DFT results

compound & space group & functional & volume [A^3/atom] & measured \\
\hline
Co₃Ni₅ & #123 & PET-OMat-S (machine-learned potential) & 11 & - \\
Au₁₄ZnSn & #123 & r2SCAN & 18 & - \\
YAgTeS & #4 & r2SCAN+rVV10 & 25 & - \\
Ti₆Co₂Zn & #71 & r2SCAN & 15 & - \\
Ti₂CuZn₅ & #139 & r2SCAN & 14 & - \\
CaTa₂O₆ & #31 & r2SCANh & 13 & CaTa2O6 (Pnma): volume 12.41 Å³/atom (diffraction) \\
Mo₃S₇Cl₄ & #14 & r2SCAN+rVV10 & 24 & volume 23.80 Å³/atom (diffraction) \\
MgWSe₄ & #13 & AM05 & 23 & - \\